r²SCAN predicts that Sc8Cu2Au (space group C2/m) has a net magnetic moment μ of 0.0 μ_B/atom.
r2SCAN+rVV10 gives hexagonal AuSn(10-11)/SnSe(100) (Pnma) a smallest cross-interface atomic separation of 2.61 Å.
r2SCAN+D3 predicts that chalcopyrite CuGaSe2 has a volume of 21 A^3/atom. In experiments on it, the volume is 21.76 Å³/atom (293 K, diffraction).
r2SCAN+rVV10 predicts that Sr6Se5S (space group C2/m) has a K_0 of 48 GPa.
r2SCAN+rVV10 shifted to the HSE06 gap gives K3U2VTe6 (space group C2/m) a theoretical onset–gap separation (E_onset − E_gap) of 0.02 eV, a direct optical absorption coefficient α at λ = 589 nm of 9.0 per μm and a limiting efficiency of a 0.5-micrometre-thick solar cell based on the direct absorption spectrum of 18.8 %.
PBEsol gives Ga2Al2P3N (space group R3m) a ΔE_f of -0.4 eV/atom.
r2SCAN + SOC predicts that electrons in A-type Pr2O3 (space group P-3m1) has an absolute Seebeck coefficient S(T = 900 K) at doping level N = 1e+18 cm⁻³ of -692 uV/K, an absolute Seebeck coefficient S(T = 900 K) at doping level N = 1e+19 cm⁻³ of -494 uV/K, an absolute Seebeck coefficient S(T = 900 K) at doping level N = 1e+20 cm⁻³ of -301 uV/K and an absolute Seebeck coefficient S(T = 900 K) at doping level N = 1e+21 cm⁻³ of -146 uV/K.
r2SCAN with HSE06 band edges gives a zirconium antisite on the potassium site in K2ZrGe2O7 (space group C2/c) an emission FWHM at room temperature for hole capture in charge state -3 of 0.67 eV.
r²SCAN gives Ti2PtCu (space group P4/mmm) a logarithmic derivative of the magnetic moment with respect to volume of 0.73 and a K of 162 GPa.
r2SCAN+rVV10 gives ordered Sr0.25Ca0.75Se (space group P4/mmm) an electron effective mass in the ab plane of 0.39 m_0 and an electron m* (∥ c) of 0.41 m_0.
HSE06 gives BaAu2SiTe3Se (space group P1) (+0.8% uniaxial strain along [100]) a softest optical mode frequency at q = 0 (negative if unstable) of 22.26 cm⁻¹.
r²SCAN predicts that the 193Ir Mössbauer spectrum of Ti3Ir2Sn3 (space group P-62m) has an isomer shift (IS) at the Ir site relative to Ir metal of 0.70 mm/s.
r2SCAN+rVV10 predicts that amorphous (SnO2)0.595(In2O3)0.107(SiO2)0.214(Ga2O3)0.083 (remark: a learned potential made the glass) has a phonon heat capacity C_v(100 K) in the harmonic approximation of 0.169 J/(g K), a phonon heat capacity C_v(150 K) in the harmonic approximation of 0.254 J/(g K), a phonon heat capacity C_v(200 K) in the harmonic approximation of 0.322 J/(g K), a phonon heat capacity C_v(250 K) in the harmonic approximation of 0.374 J/(g K), a phonon heat capacity C_v(300 K) in the harmonic approximation of 0.413 J/(g K) and a phonon heat capacity C_v(400 K) in the harmonic approximation of 0.466 J/(g K).
r²SCAN gives a neutral aluminum antisite on the gold site (site 2 of 3) in Ba4Au3Al (space group Pmm2) (32-atom cell) a DOS near E_F (about ±0.4 eV) of 0.790 states/eV per atom.
r²SCAN predicts that Eu2Re2O7 (space group Ima2) has a net magnetic moment μ of 0.0 μ_B/atom.
HSE06 predicts that InI (space group Cmcm) has a clamped-ion dielectric permittivity ε(∞) of 8.71, a refractive index of 2.95, a linear birefringence of 0.245, a reflectance R (hν < E_g) of 0.244 and an optical polarizability of 12.4 Å³ per formula unit. Measurements on it find an electronic permittivity of 7.7.